| Crystal | Space group | System | observed | Functional | Remark | Result |
|---|---|---|---|---|---|---|
| monoclinic BiAg$_3$Y$_2$Se$_6$ | C2/m | - | - | r²SCAN | - | formation energy -1.03 eV/atom |
| rhombohedral LaKO$_2$ | R$\bar{3}$m | - | volume = 18.49 Å³/atom (diffraction) | r²SCAN | - | volume 18.6 Å³/atom |
| Ba2Bi2CuZnF14 | C2/c | - | - | r²SCAN+U | - | other spins edge below the valence band top 0.05 eV; other spins edge above the conduction band bottom 2.16 eV |
| HgRu2O6 | P-31m | - | - | r²SCAN shifted to the HSE06 gap | - | refractive index at 589 nm (across c) 4.42; refractive index at 589 nm (along c) 3.58 |
| La4Te3 | I-43d | - | - | r²SCAN+rVV10 | - | bulk modulus 63 GPa |
| monoclinic MnCaSi$_2$O$_6$ | C2/c | - | - | r²SCAN+U | - | calculated band gap 3.69 eV |
| BaCu3 | P63/mmc | - | - | r²SCAN | - | states at the Fermi level per eV per atom of its element (Ba 5d) 0.80; states at the Fermi level per eV per atom of its element (Cu 3d) 0.11 |
| triclinic Li2HgPdBr6 | #1 | - | - | r²SCAN+rVV10 | - | electrons per atom (filled shells, Hg 5d) 9.9; band centre from the valence band top (filled shells, Hg 5d) -6.28 eV; electrons per atom (filled shells, Pd 4d) 8.9; band centre from the valence band top (filled shells, Pd 4d) -1.68 eV; electrons per atom (filled shells, Br 4p) 5.5; band centre from the valence band top (filled shells, Br 4p) -2.27 eV |
| CuY2S3 | P-3m1 | - | - | GGA-PBEsol | - | calculated band gap 0.00 eV |
| trigonal Zr$_4$CSb$_2$P | P$\bar{3}$m1 | - | - | r²SCAN | - | mean interband ε2 from 800 to 2500 nm 30 |
| tetragonal GaHg$_2$AgSe$_4$ | I$\bar{4}$2m | - | - | r²SCAN+rVV10 | - | electrons per atom (filled shells, Ag 4d) 9.8; band centre from the Fermi level (filled shells, Ag 4d) -3.23 eV; electrons per atom (filled shells, Hg 5d) 10; band centre from the Fermi level (filled shells, Hg 5d) -6.74 eV; electrons per atom (filled shells, Ga 4s) 1.0; band centre from the Fermi level (filled shells, Ga 4s) -7.79 eV |
| triclinic K$_4$Na$_2$Pd(HIO$_6$)$_2$·8H$_2$O | P$\bar{1}$ | - | - | r²SCAN | - | energy above hull 0.0 meV/atom; cohesive energy 3.50 eV/atom; density 2.96 g/cm³; formation energy with spin-orbit coupling -1.132 eV/atom |
| CuNiCo4Se8 | F-43m | - | - | r²SCAN | - | shear modulus 39.7 GPa; Young's modulus 106 GPa; Poisson ratio 0.33; density 6.79 g/cm³; hydrostatic bulk modulus 105 GPa; universal anisotropy index 0.01 |
| largely disordered La3Hf on amorphous Al2O3 with 4.5 O/nm² between them | - | - | - | r²SCAN with HSE06 band edges | a learned potential made the glass; doubtful | hole barrier 5.366 eV |
| orthorhombic GaInAs$_2$(010) | Pmc2$_1$ | 21.6 Å slab | - | GGA-PBEsol | - | surface ionization energy 4.72 eV |
| CSe2 | P42/mnm | - | - | HSE06+D3 | - | density 2.639 g/cm³; mean distance to the nearest neighbour 1.686 Å; lattice constant a 5.798 Å; mean distance from the Se site to its first shell of neighbours 1.686 Å |
| CaWO$_4$(112) covered by Pt(111), fit 2 | - | - | - | r²SCAN+rVV10 | this method failed a lab check: work of separation | work of separation 0.736 J/m² |
| rhombohedral CaNa$_2$GeCl$_6$ | R3 | biaxially strained by -2.25% in the (0001) plane, cell otherwise fixed | - | HSE06+BSE | - | binding energy of the lowest direct exciton 0.879 eV; energy of the lowest bright exciton 4.275 eV; refractive index at 589 nm with excitons 2.026 |
| rhombohedral SrCo$_3$C$_4$O$_{12}$ | R3 | - | - | r²SCAN+U | - | mean phonon frequency (Sr) 142 cm-1; mean phonon frequency (Co) 196 cm-1; mean phonon frequency (C) 1008 cm-1; mean phonon frequency (O) 518 cm-1 |
| orthorhombic Ge$_2$O$_7$S | Pmn2$_1$ | - | - | r²SCAN and r²SCAN+rVV10 | signs depend on the cell's orientation | electrons' part of the Pockels coefficient (r33) 0.41 pm/V; electrons' part of the Pockels coefficient (r23) -0.73 pm/V; electrons' part of the Pockels coefficient (r51) 0.34 pm/V; electrons' part of the Pockels coefficient (r42) -0.68 pm/V; electrons' part of the Pockels coefficient (r13) 0.33 pm/V |
| monoclinic VCdRbBr$_6$ | C2 | - | - | r²SCAN+U+rVV10 | - | energy above hull 48 meV/atom; density 3.96 g/cm³ |
| rhombohedral Sn$_2$Mo$_{15}$Se$_{19}$ | R$\bar{3}$c | - | - | PET-MAD-S 1.6 (machine-learned potential) | - | lowest optical phonon at the zone centre (negative if imaginary) -51.45 cm⁻¹ |
| monoclinic Cd$_2$ZnMgTe$_4$ | Pm | - | - | PET-OMAD-S (machine-learned potential) | - | transverse speed of sound in a polycrystal 1.656 km/s; elastic Debye temperature 173.6 K |
| cubic NiHfGe | F$\bar{4}$3m | - | - | r²SCAN | - | lattice constant a 5.819 Å; density 10.45 g/cm³; mean distance to the nearest neighbour 2.520 Å; shortest distance between two atoms 2.520 Å |
| triclinic C$_{18}$H$_{10}$Cl$_2$O$_2$S$_2$ | P$\bar{1}$ | +0.75% uniaxial deformation along [100] | - | r²SCAN | - | mean electron effective mass 5.41 m_e |
| trigonal Ga$_2$Cu$_2$ScMg(11$\bar{2}$0) | P$\bar{3}$m1 | 10.6 Å slab | - | GGA-PBEsol | - | work function 4.23 eV |
| monoclinic Mo$_4$W$_2$TaTi$_2$ | C2/m | - | - | r²SCAN | - | reflectance (450 nm) 56 %; reflectance (550 nm) 57 %; reflectance (633 nm) 59 %; reflectance (650 nm) 59 % |
| monoclinic SnGe$_5$Se$_3$Te$_2$S | Cm | - | - | r²SCAN | - | hole mass (harmonic mean over directions) 0.092 m_e |
| tetragonal RuCrVTa | P4mm | - | - | HSE | without LO-TO splitting | highest zone-center phonon frequency 366 cm-1 |
| trigonal LuGeSe$_3$(0001) | P$\bar{3}$1m | - | - | r²SCAN+rVV10 | - | surface ionization energy 6.48 eV |
| rhombohedral Hf$_4$CaS$_8$ | R$\bar{3}$m | - | - | r²SCAN | - | states at the Fermi level per eV per atom of its element (Ca 3d) 0.16; states at the Fermi level per eV per atom of its element (Hf 5d) 0.73; states at the Fermi level per eV per atom of its element (S 3p) 0.088 |
| monoclinic MnMgBi$_2$O$_6$ | C2/c | - | - | derived from displacements and Berry phases for the dielectric response (r²SCAN+U) | - | mean frequency of the polar vibrations 95 cm⁻¹ |